Q: What does DFT-r2SCAN give for tetragonal NiRh₂Cu (P4mm)?
A: The unscreened intraband plasma energy is 5.32 eV, the minimum principal-axis bare plasma energy ħω_p,min is 4.70 eV, the plasmonic quality factor −ε_1/ε_2 at 633 nm is 0.88, the total solar absorptance of an opaque surface is 23 %, the T_lum (film thickness 10 nm) is 16 % and the hyperbolic window width is 0.00 eV.

Task: estimate the DFT-r2SCAN result for cubic In (indium metal) (P4₁32).
Answer: unscreened intraband plasma energy 5.58 eV, ħω of the lowest plasmon 10.97 eV, plasmonic quality factor −ε_1/ε_2 at 633 nm 2.4, total solar absorptance of an opaque surface 10 %, T_lum (film thickness 10 nm) 14 % and avg. Im ε_inter for λ from 800 to 2500 nm 105
In experiments on In (I4/mmm), the plasma energy is 10.9 eV (unrestricted Drude plus two-Lorentz fit).

Task: estimate the DFT-r2SCAN result for MgAg12Al3 (P4/mmm).
Answer: unscreened intraband plasma energy 7.73 eV, minimum principal-axis bare plasma energy ħω_p,min 7.43 eV, plasmonic quality factor −ε_1/ε_2 at 633 nm 1.6, total solar absorptance of an opaque surface 18 %, T_lum (film thickness 10 nm) 41 % and hyperbolic window width 0.00 eV

Q: What does DFT-r2SCAN give for FeRuRhGe (F-43m)?
A: The unscreened intraband plasma energy is 4.13 eV, the ħω of the lowest plasmon is 19.99 eV, the total solar absorptance of an opaque surface is 47 %, the T_lum (film thickness 10 nm) is 16 % and the avg. Im ε_inter for λ from 800 to 2500 nm is 14.

Task: estimate the DFT-r2SCAN result for cubic Nb₃Zn (Pm-3m).
Answer: unscreened intraband plasma energy 6.31 eV, ħω of the lowest plasmon 19.42 eV, total solar absorptance of an opaque surface 37 %, T_lum (film thickness 10 nm) 15 % and avg. Im ε_inter for λ from 800 to 2500 nm 30

Task: estimate the DFT-r2SCAN result for orthorhombic YZrCu₄ (Pmmm).
Answer: unscreened intraband plasma energy 4.59 eV, minimum principal-axis bare plasma energy ħω_p,min 4.41 eV, ħω of the lowest plasmon 13.20 eV, plasmonic quality factor −ε_1/ε_2 at 633 nm 1.2, total solar absorptance of an opaque surface 32 % and T_lum (film thickness 10 nm) 38 %

Q: What does DFT-r2SCAN give for monoclinic Mg₈Pt₂Au (C2/m)?
A: The unscreened intraband plasma energy is 6.05 eV, the minimum principal-axis bare plasma energy ħω_p,min is 5.41 eV, the ħω of the lowest plasmon is 10.86 eV, the plasmonic quality factor −ε_1/ε_2 at 633 nm is 1.1, the total solar absorptance of an opaque surface is 24 % and the T_lum (film thickness 10 nm) is 28 %.

Task: estimate the DFT-r2SCAN result for tetragonal CrFe₂GaC (P4/mmm).
Answer: unscreened intraband plasma energy 2.71 eV, ħω of the lowest plasmon 17.47 eV, total solar absorptance of an opaque surface 50 %, T_lum (film thickness 10 nm) 28 % and avg. Im ε_inter for λ from 800 to 2500 nm 29

Task: estimate the DFT-r2SCAN result for monoclinic FeCoP₂ (P2₁/m).
Answer: unscreened intraband plasma energy 3.15 eV, minimum principal-axis bare plasma energy ħω_p,min 2.45 eV, ħω of the lowest plasmon 22.59 eV, total solar absorptance of an opaque surface 53 %, T_lum (film thickness 10 nm) 24 % and hyperbolic window width 0.00 eV

Task: estimate the DFT-r2SCAN result for orthorhombic Sc₆Ga₂Al (Immm).
Answer: unscreened intraband plasma energy 1.22 eV, minimum principal-axis bare plasma energy ħω_p,min 1.02 eV, ħω of the lowest plasmon 13.79 eV, plasmonic quality factor −ε_1/ε_2 at 633 nm 0.23, total solar absorptance of an opaque surface 43 % and T_lum (film thickness 10 nm) 30 %

Task: estimate the DFT-r2SCAN result for orthorhombic Ba₄PtSi₃ (Pmm2).
Answer: unscreened intraband plasma energy 2.04 eV, minimum principal-axis bare plasma energy ħω_p,min 0.66 eV, ħω of the lowest plasmon 10.10 eV, total solar absorptance of an opaque surface 56 %, T_lum (film thickness 10 nm) 39 % and hyperbolic window width 0.10 eV

Task: estimate the r²SCAN+rVV10 result for AgGe3Te4 (Imm2).
Answer: unscreened intraband plasma energy 3.92 eV, minimum principal-axis bare plasma energy ħω_p,min 2.92 eV, ħω of the lowest plasmon 16.43 eV, plasmonic quality factor −ε_1/ε_2 at 633 nm 0.14, total solar absorptance of an opaque surface 34 % and T_lum (film thickness 10 nm) 11 %